Task: estimate the DFT-PBEsol result for rock-salt zirconium nitride (#225) (+3.6% (001) biaxial strain, out-of-plane dimension fixed).
Answer: density of states within about 0.2 eV of the Fermi level 0.348 states/eV per atom, mean Fermi velocity 9.695 10⁵ m/s, Drude plasma energy (mean over directions) 8.419 eV, Drude plasma energy (in the basal plane) 8.290 eV, Drude plasma energy (along c) 8.673 eV and resistivity times mean free path, ρλ (mean over directions) 6.975 10⁻¹⁶ Ω m²
When ZrN (Fm-3m) is measured, the plasma energy is 7.35 eV (film, 295 K, Drude-Lorentz fit to published optical spectra) and the plasma energy is 7.66 eV (film, 295 K, Drude-Lorentz fit to published optical spectra).